We ran r2SCAN, averaged at 300 K on NaTi2N3 (space group I4/mmm) and found that its average hole effective mass is 0.66 m0.
When K2Au3TlSb2 (space group R3m) is calculated with GGA-PBEsol, the V/N is 28 A^3/atom.
When fluorite-type BaF2 (P = 10 GPa) is calculated with LDA (VWN), the electron effective mass m* is 0.47 m0.
We ran PET-OMat-S (machine-learned potential) on anti-K2NiF4-type Ca4Bi2O and found that its G_Hill is 28.58 GPa, its E_VRH is 70.54 GPa, its stiffness matrix element C11 is 87.20 GPa, its stiffness matrix element C12 is 23.79 GPa, its stiffness matrix element C13 is 25.06 GPa and its stiffness matrix element C33 is 76.02 GPa.
When TiNbMoRh (space group F-43m) is calculated with GGA-PBEsol, the crystallographic density D_x is 9.202 g/cm3, the mean nearest-neighbour (NN) spacing is 2.710 angstrom, the cell length a is 6.259 angstrom and the mean Rh-site bond distance (CN = 8) is 2.710 angstrom.
We ran r2SCAN+U on KNiRuO4 (space group P-1) and found that its crystallographic density D_x is 4.46 g/cm3 and its signed distance to the hull of all other phases (positive above) is 6 meV/atom.
When AlBAs2 (space group R3m) (P = 20 GPa) is calculated with GGA-PBEsol, the dilatation ΔV/V is -15.68 %.
When Cs2CuFeCl6 (space group I4/mmm) is calculated with r2SCAN+U+rVV10, the V/N is 25 A^3/atom.
We ran GGA-PBEsol on CaZn5 (space group P6/mmm) and found that its crystallographic density D_x is 6.054 g/cm3, its cell length a is 5.295 angstrom, its lattice parameter c is 4.146 angstrom and its d_avg (Zn site to first-shell neighbours) is 2.600 angstrom. In the lab, CaZn5 (P6/mmm) shows a = 5.4, c = 4.22 Å (Zn5Ca type).
When a two-dimensional structure of GaAlO3 (space group R3m) (3 ML) is calculated with SevenNet-0+D3(BJ) (machine-learned potential), the cleavage energy is 1.2 J/m^2.
We ran r²SCAN on the (101) surface plane of L10 NiFe (film 10.1 angstroms in thickness) and found that its E_vac − E_F is 5.0 eV.
We ran GGA-PBE on NaInO2 (space group R-3m) and found that its crystallographic density D_x is 5.46 g/cm3, its signed distance to the hull of all other phases (positive above) is -144 meV/atom and its cohesive energy is 4.03 eV atom⁻¹.
We ran GGA-PBEsol on BeCdSSe (space group P3m1) (biaxially strained by -3.6% in the (0001) plane) and found that its lowest zone-center optical phonon frequency (negative if imaginary) is 66.47 1/cm.
We ran GGA-PBEsol on SrCuSbF (space group P4/nmm) and found that its ρ_el-ph (T = 300 K, lowest-resistivity direction) is 26.31 micro-ohm cm, its electrical resistivity anisotropy ratio (max/min) is 147.28, its phonon-limited electrical resistivity at 77 K from the Ziman formula is 8.62 micro-ohm cm, its phonon-limited temperature coefficient of resistivity α (300 K) is 0.34 % per K, its τ_Drude(300 K) is 8.9 fs and its plasma frequency (PBEsol) is 3.74 eV.
We ran DFT-LDA on a two-dimensional structure of BiSbS3 (space group R3m) (3 ML) and found that its cleavage energy is 0.3 J/m^2.
When CaCuO2Br (space group P2221) is calculated with r2SCANh, the formation enthalpy is -1.7 eV atom⁻¹.
When NaInSe2 (space group R-3m) is calculated with PW91, the electron effective mass m* is 0.34 m0.
When LuSbTe (space group P4/nmm) is calculated with GGA-PBEsol, the electrical resistivity at 300 K is 21 micro-ohm cm.
We ran r²SCAN on Nd2TiO2Se3 (space group C2221) and found that its V/N is 21 A^3/atom.
When MnGeO4 (space group I41md) is calculated with GGA-PBEsol, the V/N is 9 A^3/atom.
We ran GGA-PBE on α-Sn (space group Fd-3m) and found that its V/N is 37 A^3/atom. In experiments on it, the volume is 34.19 Å³/atom (diffraction).
When Re2Ru5B13 (space group P-6m2) is calculated with r²SCAN, the V/N is 9 A^3/atom.
When Ce2Ti3O9 (space group P4/mmm) is calculated with r2SCAN+U, the crystallographic density D_x is 5.38 g/cm3 and the signed distance to the hull of all other phases (positive above) is 28 meV/atom.
We ran r²SCAN on RbHgCl3 (space group P4/mmm) and found that its electronic part of the relative permittivity at the r²SCAN level is 3.50.
We ran GGA-PBEsol on Li2IrReO6 (space group R3) and found that its calculated bandgap is 0.2 eV.
When zinc-blende BeSe (space group F-43m) is calculated with r2SCAN+rVV10, the Raman shift of the strongest line above 50 cm⁻¹ is 498 1/cm, the Raman scattering efficiency of the strongest peak above 50 cm⁻¹ is 237.1 10⁻⁹ per cm and steradian, the total Raman dS/dΩ (non-LO modes with ω > 50 cm⁻¹) is 237.1 10⁻⁹ per cm and steradian, the contribution of the strongest Raman mode to the total peak area above 50 cm⁻¹ (without longitudinal optical modes) is 100 % and the frequency of the highest optical mode at q = 0 neglecting LO–TO splitting is 498 1/cm. In the lab, BeSe (F-43m) shows a highest zone-centre phonon of 501 cm⁻¹ (film, Raman scattering).
When NiAs-type NiBi (space group P63/mmc) is calculated with PET-OMat-S (machine-learned potential), the formation enthalpy is 0.0 eV atom⁻¹. As measured, it has a formation enthalpy of -0.0399 eV/atom (hexagonal, 298 K).
When CaMg2As2 (space group P-3m1) (biaxially strained by -0.75% in the (0001) plane) is calculated with GLLB-SC, the calculated bandgap is 2.6 eV.
We ran GGA-PBEsol on rock-salt ZrC (space group Fm-3m) (shear strain of +2.25% between the [110] and [001] directions) and found that its mean nearest-neighbour (NN) spacing is 2.335 angstrom, its shortest Zr nearest-neighbour distance is 2.335 angstrom and its distance from Zr to its farthest first-shell neighbor is 2.335 angstrom.
We ran r²SCAN on BaCaOsH6 (space group F-43m) and found that its magnetization M is 0.0 μ_B/atom.
When α-ZrI2 (space group P21/m) is calculated with r2SCAN+rVV10, the magnetization M is 0.0 μ_B/atom.
When CsNiTe3 (space group P63/mmc) is calculated with r2SCAN+rVV10, the magnetization M is 0.0 μ_B/atom.